Simulation summary

At the PBEsol, quasi-harmonic to first order, at constant pressure, with the electrons' part, if any level, hexagonal ordered Hf0.5Ti0.5B2 [P6/mmm, no. 191] shows an isobaric heat capacity C_p at 300 K (PBEsol) of 46.5 J/(mol K).
At the PBEsol, quasi-harmonic to first order, at constant pressure, with the electrons' part, if any level, Li2BiSe2Br [R3m] shows an isobaric heat capacity C_p at 300 K (PBEsol) of 143.4 J/(mol K).
According to PBEsol, quasi-harmonic to first order, at constant pressure, with the electrons' part, if any, thiospinel Ir2CuS4 has an isobaric heat capacity C_p at 300 K (PBEsol) of 158.2 J/(mol K).
At the PBEsol, quasi-harmonic to first order, at constant pressure, with the electrons' part, if any level, tetragonal MgNaSb [P4/nmm, no. 129] shows an isobaric heat capacity C_p at 300 K (PBEsol) of 73.8 J/(mol K).
At the PBEsol, quasi-harmonic to first order, at constant pressure, with the electrons' part, if any level, trigonal AgLi2Br2Cl [P-3m1, no. 164] shows an isobaric heat capacity C_p at 300 K (PBEsol) of 157.8 J/(mol K).
According to PBEsol, quasi-harmonic to first order, at constant pressure, hexagonal Al3Th [P63/mmc, no. 194] has an isobaric heat capacity C_p at 300 K (PBEsol) of 93.6 J/(mol K).
According to PBEsol, quasi-harmonic to first order, at constant pressure, tetragonal BiZnNa [P4/nmm, no. 129] has an isobaric heat capacity C_p at 300 K (PBEsol) of 76.5 J/(mol K).
According to PBEsol, quasi-harmonic to first order, at constant pressure, with the electrons' part, if any, trigonal PdWP8 [P-31c, no. 163] has an isobaric heat capacity C_p at 300 K (PBEsol) of 214 J/(mol K).
At the PBEsol, quasi-harmonic to first order, at constant pressure level, AlCrO3 [R-3] shows an isobaric heat capacity C_p at 300 K (PBEsol) of 86.0 J/(mol K).
According to PBEsol, quasi-harmonic to first order, at constant pressure, with the electrons' part, if any, tetragonal Sc4CaP4 [I4/mmm, no. 139] has an isobaric heat capacity C_p at 300 K (PBEsol) of 205.2 J/(mol K).
According to PBEsol, quasi-harmonic to first order, at constant pressure, with the electrons' part, if any, hexagonal Mo3Cs2As3 [P-6m2, no. 187] has an isobaric heat capacity C_p at 300 K (PBEsol) of 197.6 J/(mol K).
According to PBEsol, quasi-harmonic to first order, at constant pressure, tetragonal PaAs2 [P4/nmm, no. 129] has an isobaric heat capacity C_p at 300 K (PBEsol) of 74.4 J/(mol K).
At the PBEsol, quasi-harmonic to first order, at constant pressure, with the electrons' part, if any level, orthorhombic MoScB2 [Pnma, no. 62] shows an isobaric heat capacity C_p at 300 K (PBEsol) of 76.0 J/(mol K).
According to PBEsol, quasi-harmonic to first order, at constant pressure, zircon-type scandium phosphate (ScPO4) [I41/amd, no. 141] has an isobaric heat capacity C_p at 300 K (PBEsol) of 99.0 J/(mol K). In the lab, it shows a heat capacity of 93.05 J/(mol K) (298 K).
According to PBEsol, quasi-harmonic to first order, at constant pressure, tetragonal IrLaSi3 [I4mm, no. 107] has an isobaric heat capacity C_p at 300 K (PBEsol) of 114.5 J/(mol K). Measurements on it find a heat capacity of 106 J/(mol K) (BaNiSn3-type tetragonal, ceramic, 300 K, relaxation calorimetry).
At the PBEsol, quasi-harmonic to first order, at constant pressure, with the electrons' part, if any level, hexagonal AlCuY [P-62m, no. 189] shows an isobaric heat capacity C_p at 300 K (PBEsol) of 72.9 J/(mol K).
At the PBEsol, quasi-harmonic to first order, at constant pressure, with the electrons' part, if any level, tetragonal BiSrRb [P4/nmm, no. 129] shows an isobaric heat capacity C_p at 300 K (PBEsol) of 75.9 J/(mol K).
At the PBEsol, quasi-harmonic to first order, at constant pressure, with the electrons' part, if any level, Mg3Rh5 [Im-3m] shows an isobaric heat capacity C_p at 300 K (PBEsol) of 193.6 J/(mol K).
According to PBEsol, quasi-harmonic to first order, at constant pressure, with the electrons' part, if any, orthorhombic Al9Au [Cmcm, no. 63] has an isobaric heat capacity C_p at 300 K (PBEsol) of 239 J/(mol K).
According to PBEsol, quasi-harmonic to first order, at constant pressure, orthorhombic NbPS [Immm, no. 71] has an isobaric heat capacity C_p at 300 K (PBEsol) of 67.5 J/(mol K).
At the PBEsol, quasi-harmonic to first order, at constant pressure level, ThGeO4 [I41/amd] shows an isobaric heat capacity C_p at 300 K (PBEsol) of 116.4 J/(mol K).
According to PBEsol, quasi-harmonic to first order, at constant pressure, with the electrons' part, if any, orthorhombic Pt2PdTa [Pmmn, no. 59] has an isobaric heat capacity C_p at 300 K (PBEsol) of 98.8 J/(mol K).
At the PBEsol, quasi-harmonic to first order, at constant pressure, with the electrons' part, if any level, tetragonal Hg3IrTm4 [P4/mmm, no. 123] shows an isobaric heat capacity C_p at 300 K (PBEsol) of 205.6 J/(mol K).
According to PBEsol, quasi-harmonic to first order, at constant pressure, with the electrons' part, if any, orthorhombic NiSi2AsP2 [Imm2, no. 44] has an isobaric heat capacity C_p at 300 K (PBEsol) of 127.8 J/(mol K).
According to PBEsol, quasi-harmonic to first order, at constant pressure, with the electrons' part, if any, Na3TbCd2Pb2 [Fmm2] has an isobaric heat capacity C_p at 300 K (PBEsol) of 204.0 J/(mol K).
At the PBEsol, quasi-harmonic to first order, at constant pressure level, hexagonal TcZrSi [P-62m, no. 189] shows an isobaric heat capacity C_p at 300 K (PBEsol) of 67.2 J/(mol K).
At the PBEsol, quasi-harmonic to first order, at constant pressure level, orthorhombic Zn3Cu [Cmcm, no. 63] shows an isobaric heat capacity C_p at 300 K (PBEsol) of 100.8 J/(mol K).
At the PBEsol, quasi-harmonic to first order, at constant pressure, with the electrons' part, if any level, CsCl-type TmCd [Pm-3m] shows an isobaric heat capacity C_p at 300 K (PBEsol) of 51.2 J/(mol K).
At the PBEsol, quasi-harmonic to first order, at constant pressure, with the electrons' part, if any level, orthorhombic AuYLa [Pnma, no. 62] shows an isobaric heat capacity C_p at 300 K (PBEsol) of 76.5 J/(mol K).
According to PBEsol, quasi-harmonic to first order, at constant pressure, with the electrons' part, if any, rhombohedral NbLuC2 [R-3m, no. 166] has an isobaric heat capacity C_p at 300 K (PBEsol) of 77.2 J/(mol K).
At the PBEsol, quasi-harmonic to first order, at constant pressure level, tetragonal ThLa4P3S2 [I4/mmm, no. 139] shows an isobaric heat capacity C_p at 300 K (PBEsol) of 239 J/(mol K).
According to PBEsol, quasi-harmonic to first order, at constant pressure, with the electrons' part, if any, orthorhombic Nd3B2N4 [Immm, no. 71] has an isobaric heat capacity C_p at 300 K (PBEsol) of 162.9 J/(mol K).